Computed values

crystal, symmetry, case, experimental value, theory, remark, volume [Å3/atom]
Hf2N, R-3m, -, -, LDA, -, 14.6
Na2Mn2VSe4, C2/m, -, -, r2SCAN, -, 21.8
CuScSnTe2Se, Cmcm, -, -, r2SCAN, -, 24.8
chalcopyrite CuGaS2, I-42d, -, volume 18.72 Å³/atom (diffraction), HSE06, -, 18.9
BiAlO3, P4mm, under 10 GPa, -, PET-MAD-S 1.6 (machine-learned potential), -, 10.4
Li3Ta3TeO12, P1, -, -, r2SCAN, -, 10.9
Co2AgSi4, R-3m, -, -, LDA, -, 13.6
Sn4PbS2Se3, Imm2, -, -, PBEsol, -, 25.6
RuIr3O8, Immm, -, -, r2SCAN, -, 10.7
Ta12RhAuSb2, Pmm2, (001)-plane biaxial strain: -0.8%, -, SevenNet-l3i5 (machine-learned potential), -, 18.1
Ta3S2, I4/mmm, -, Ta3S2 (Aem2): volume 18.05 Å³/atom (diffraction), r²SCAN+D4, -, 17.6
Ag1.25Cu0.75CdGeS4, Pmn21, random alloy, -, r2SCAN, -, 21.7
MnRu3, Pmmn, -, -, r2SCAN, -, 13.4
La2NiPtGe4, Amm2, "SL with (m, n) = (1, 1)", -, HSE06, -, 20.1
TiTa2Nb, F-43m, -, -, r2SCAN, -, 17.9
Ba2PrRuO6, P4/mmm, -, -, MACE-MPA-0 (machine-learned potential), -, 16.4
CeTiO3Br, C2/m, -, -, r²SCAN+U, -, 17.3
LaSc2Ge3, P-1, -, -, r2SCAN, -, 22.1
NbSn2PtTe8, P2/m, -, -, HSE06+D3(BJ), -, 27.3
K2PuO4, I4/mmm, -, -, r2SCAN, -, 17.3
SnSi2C2, R3m, -, -, rev-vdW-DF2, -, 14.7
Sc3HfSb2C2, P3m1, -, -, LAK, -, 18.3
HfZrSn, I4mm, -, -, HSE06, -, 22.0
Sc2PdAuGa4, Amm2, -, -, TM, -, 16.9
H4B2O4, P21/c, -, "volume 8.98 Å³/atom (273 K, diffraction)", RPBE, it relaxed far from the starting structure, 13.7
Sc2PdAl, Fm-3m, -, -, r2SCAN, -, 18.8
CuPd2F6, C2/c, -, -, r²SCAN+rVV10, -, 13.4
TiGe, Cmcm, -, -, TM, -, 15.7
FeIr7, Fm-3m, -, -, AM05, not the ground state, 13.7
LiNbRhTl, F-43m, -, -, r2SCAN, -, 16.1
CoNi4Be, P4/mmm, -, -, OFR2, -, 9.8
HfIrAl, P-62m, -, -, r2SCAN, -, 17.0